Benchmark for chalcopyrite AgInSe2 (I-42d)

Pressure slope of the gap. Calculations give 19.8 meV/GPa with r²SCAN+rVV10. Experiment gives 27 meV/GPa (300 K, absorption).

Electronic dielectric constant. Calculations give 7.61 with r²SCAN+rVV10 with independent particles and HSE06's gap, on the r²SCAN+rVV10 structure, 8.9 with r²SCAN+rVV10 with independent particles and r²SCAN+rVV10's gap, on the r²SCAN+rVV10 structure, 7.61 with r²SCAN+rVV10 shifted to the HSE06 gap and 8.46 with DFT (r2SCAN). Experiment gives 7.2 (chalcopyrite).

Formation energy. Calculations give -0.429 eV/atom with PET-OMat-S (machine-learned potential), -0.557 eV/atom with hybrid DFT (HSE06), -0.302 eV/atom with revPBE+D3, -0.332 eV/atom with SOGGA, -0.417 eV/atom with BEEF-vdW, -0.362 eV/atom with rev-vdW-DF2, -0.529 eV/atom with HSEsol, -0.424 eV/atom with DFT (PBE), -0.567 eV/atom with PBE0, -0.392 eV/atom with AM05, -0.648 eV/atom with r²SCAN0, -0.477 eV/atom with SCAN, -0.536 eV/atom with DFT (r2SCAN) and -0.351 eV/atom with DFT-LDA. In the lab it is -241.8 kJ/mol, or -0.6265 eV/atom (formation enthalpy).

Lattice constant a. Calculations give 6.151 Å with DFT (r2SCAN), 6.3 Å with RPBE, 5.986 Å with DFT-LDA, 6.075 Å with HSE06+D3, 6.142 Å with revTPSS, 6.149 Å with r²SCANh, 6.337 Å with BLYP, 6.164 Å with PBE0, 6.113 Å with PBE+D3, 6.195 Å with DFT (PBE), 6.166 Å with hybrid DFT (HSE06), 6.124 Å with r²SCAN+rVV10, 6.063 Å with DFT (PBEsol) and 6.289 Å with LAK. In the lab it is 6.102 Å (chalcopyrite, 298 K), 6.1 Å (chalcopyrite) and 6.095 Å (chalcopyrite, 298 K).

Lattice thermal conductivity at 300 K. Calculations give 0.83 W/(m K) with Boltzmann equation in r²SCAN, 0.585 W/(m K) with Boltzmann equation in r²SCAN+rVV10, 0.474 W/(m K) with PET-MAD-S 1.6+D3(BJ) (machine-learned potential), 1.439 W/(m K) with PET-OMat-S (machine-learned potential), 1.161 W/(m K) with PET-OMAD-S (machine-learned potential), 1.422 W/(m K) with DFT (PBEsol), 0.986 W/(m K) with DFT (r2SCAN), 1.51 W/(m K) with Boltzmann equation in the hybrid HSE06, by the Boltzmann equation in HSE06 and 0.53 W/(m K) with r²SCAN+rVV10. In the lab it is 0.99 W/(m K) (thermal conductivity, polycrystal, 300 K).

Transverse speed of sound. Calculations give 1.531 km/s with DFT-LDA, 1.572 km/s with DFT (PBEsol), 1.6 km/s with DFT (PBE), 1.459 km/s with r²SCAN+rVV10, 1.543 km/s with SOGGA, 1.536 km/s with PET-OMAD-S (machine-learned potential), 1.492 km/s with r²SCAN+D3(BJ) and 1.555 km/s with DFT (r2SCAN). Measurements give 1.515 km/s (tetragonal chalcopyrite, ceramic, ultrasonic resonance interference).

Debye temperature. Calculations give 173 K with SOGGA, 171.9 K with DFT (r2SCAN), 162.6 K with r²SCAN+rVV10, 174.6 K with DFT (PBE), 172.3 K with DFT-LDA, 175.4 K with DFT (PBEsol), 171.3 K with PET-OMAD-S (machine-learned potential) and 166.1 K with r²SCAN+D3(BJ). In the lab it is 138 K (chalcopyrite, single crystal).

Mean speed of sound. Calculations give 1.65 km/s with r²SCAN+rVV10. Experiment gives 1.707 km/s (polycrystal).

Static dielectric constant. Calculations give 11.4 with DFT (r2SCAN). Measurements give 11.94 (in the basal plane, 300 K, infrared reflectivity) and 10.73 (chalcopyrite, along c).

Density. Calculations give 5.72 g/cm³ with r²SCAN+rVV10, 5.63 g/cm³ with DFT (r2SCAN), 5.82 g/cm³ with HSEsol, 5.87 g/cm³ with HSE06+D3, 5.791 g/cm³ with DFT (PBEsol), 5.458 g/cm³ with DFT (PBE), 5.65 g/cm³ with r²SCANh and 5.59 g/cm³ with hybrid DFT (HSE06). In the lab it is 5.8 g/cm³ (chalcopyrite) and 5.81 g/cm³ (chalcopyrite, X-ray).